In the laboratory, Al2NiO4 (Fd-3m) shows a static permittivity of 8.